Simulation summary

| Formula | Symmetry | Case | observed | Theory | Remark | Result |
|---|---|---|---|---|---|---|
| KNa(IO3)2 | P21/c | - | - | DFT (r2SCAN) | - | electronic permittivity by r2SCAN 2.93 |
| GaAlO3 | R3m | - | GaAlO3 (alloy, R-3c): band gap 6.45 eV (film, XPS energy-loss onset) | rev-vdW-DF2 | - | calculated band gap 1.9 eV |
| 3C-SiC | F-43m | at 10 GPa | SiC (F-43m) at ambient pressure: volume 10.35 Å³/atom (diffraction) | Tersoff (force field) | - | volume 10 Å³ per atom |
| LiCaAl6 | Fm-3m | - | - | DFT (r2SCAN) | - | net moment 0.0 μB per atom |
| ZnBe2S3 | Cmc21 | - | - | DFT (r2SCAN) | - | energy of formation -1.1 eV per atom |
| Lu3TaO7 | Amm2 | - | - | DFT (r2SCAN) | - | density 9.63 g/cm³; energy above competing phases 45 meV/atom; cohesive energy 7.30 eV/atom |
| KLuSnO4 | Pnma | - | - | DFT (r2SCAN) | - | volume 14 Å³ per atom |
| Hf2TiCN2 | P-3m1 | - | - | DFT (r2SCAN) | - | lowest optical phonon at the zone centre (negative if imaginary) 116.3 cm⁻¹ |
| Cs2SeI6 | Fm-3m | element: Cs | - | PBEsol, harmonic | - | frequency of the lowest optical phonon at the zone's centre by PBEsol (negative if imaginary) 23 cm⁻¹; highest phonon at Γ without the LO shift by PBEsol 183 cm⁻¹; lowest phonon among the waves that double the cell (negative if imaginary) by PBEsol 19 cm⁻¹; most imaginary phonon (negative, or 0 if there is none) by PBEsol 0 cm⁻¹; top of the phonon spectrum by PBEsol 200 cm⁻¹; mean phonon frequency by PBEsol 68 cm⁻¹ |
| TaVH3 | P4/nmm | compare: mixture | - | RPBE | - | volume in RPBE 8.09 Å³ per atom; formation energy in RPBE -0.100 eV per atom |
| AuSbO4 | Cmmm | - | - | r²SCAN+rVV10 | - | energy of formation -0.9 eV per atom |
| ScCuGe | P63mc | - | - | DFT-PBE | - | density 6.04 g/cm³; energy above competing phases 5 meV/atom; cohesive energy 4.45 eV/atom; states at Fermi level 0.15 per eV per atom |
| Y2PdH2 | I4/mmm | - | - | DFT (r2SCAN) | - | volume 16 Å³ per atom |
| LiTi2TcIn2 | P4/mmm | - | - | linear response in PBEsol | - | electron-phonon coupling λ 0.61 |
| hexagonal lanthanum oxysulfide | P-3m1 | - | volume 19.70 Å³/atom (diffraction) | DFT-PBEsol | - | volume 19 Å³ per atom |
| LiMgSbO4 | C2/m | pH: 7 | - | a Pourbaix diagram (r²SCAN, with tabulated energies of ions and oxides) | - | driving force to decompose in water at pH 7 and 1.23 V 0.20 eV per atom; share of its atoms other than O and H that dissolve or leave as gas at pH 7 and 1.23 V 50 %; volume of the solids with oxygen that it turns into at pH 7 and 1.23 V, over its own 0.7 |
| Sc3Al2N5 | Immm | biaxial ε∥ = +1%, (001) plane | - | PET-OMat-S (machine-learned potential) | - | energy relative to the unstrained cell 3.101 meV/atom; mean in-plane stress, positive in tension 4.718 GPa |
| TaNbC | P3m1 | - | - | DFT (r2SCAN) | - | volume 14 Å³ per atom |
| Cs2BiCuBr6 | Fm-3m | - | - | r²SCAN+rVV10 | - | density-of-states mass of the electrons 0.75 mₑ; electron mass in the lightest direction 0.29 mₑ; electron mass in the heaviest direction 0.29 mₑ; electrons' distance to the next band at their edge 2.39 eV; density-of-states mass of the holes 1.35 mₑ; hole mass in the lightest direction 0.48 mₑ |
| TaAl2B6 | R-3m | - | - | DFT-PBEsol | - | energy of formation -0.3 eV per atom |
| CaZrPt | F-43m | - | - | r²SCAN, for the best-conducting or the mean polarisation | - | energy of the lowest plasmon for the best-conducting or the mean polarisation 3.42 eV |
| Ba3Pt2 | P4/mbm | - | - | DFT (r2SCAN) | - | density 8.12 g/cm³; energy above competing phases 71 meV/atom; cohesive energy 4.21 eV/atom; states at Fermi level 0.36 per eV per atom |
| K4P3 | Cmcm | - | volume 29.86 Å³/atom (diffraction) | r²SCAN+rVV10 | - | volume 29 Å³ per atom |
| Na6CdO4 | P42/nmc | - | - | DFT (r2SCAN) | - | change of the mean refractive index with pressure -4.57 10⁻³ per GPa; largest stress-optic coefficient 7.51 per TPa; largest acousto-optic figure of merit for longitudinal sound 1.75 10⁻¹⁵ s³/kg; largest Brillouin figure n⁷p²/ρv 48.5 10⁻⁹ m² s/kg |
| Ba2ZnO3 | Cmcm | - | - | DFT (r2SCAN) | - | density 6.38 g/cm³; energy above competing phases 188 meV/atom; cohesive energy 4.61 eV/atom |
| Ba3Mn9Sb2As6 | Imm2 | - | - | r²SCAN+rVV10 | - | calculated least direct gap 0.35 eV |
| TlYSe2 | I4/mcm | - | TlYSe2 (monoclinic): density 6.34 g/cm³ (X-ray) | DFT (r2SCAN) | - | density 6.214 g/cm³; mean distance to the nearest neighbour 2.943 Å; lattice constant a 8.039 Å; lattice constant c 7.463 Å; mean distance from the Y site to its 4 nearest neighbours 2.758 Å |
| SrMnBi2 | I4/mmm | - | - | DFT-PBE | - | energy of formation -0.3 eV per atom |
| ReCo2Pd2 | P63/mmc | double counting: fixed, kelvin: 600 | - | PBEsol+DMFT at 600 K with a fixed double counting, paramagnetic | - | paramagnet's gap by DMFT 0.0 eV; mass enhancement by DMFT 1.8; electronic heat capacity coefficient γ by DMFT, per formula unit 24.9 mJ/(mol K²); paramagnet's largest lasting local moment along one axis by DMFT 0.7 μB; largest instantaneous local moment along one axis by DMFT 1.63 μB |
| tantalum carbide (TaC) | P-62m | cell parameters taken from TaN | - | DFT-PBE | - | density of states within about 0.2 eV of the Fermi level 0.651 states/eV per atom |
| WSeTe | P-6m2 | biaxial ε∥ = -0.75%, (0001) plane | - | PBE+D3(BJ) | doubtful | static permittivity 16 |
| VTa2C3 | P-3m1 | - | - | DFT (r2SCAN) | - | volume 10 Å³ per atom |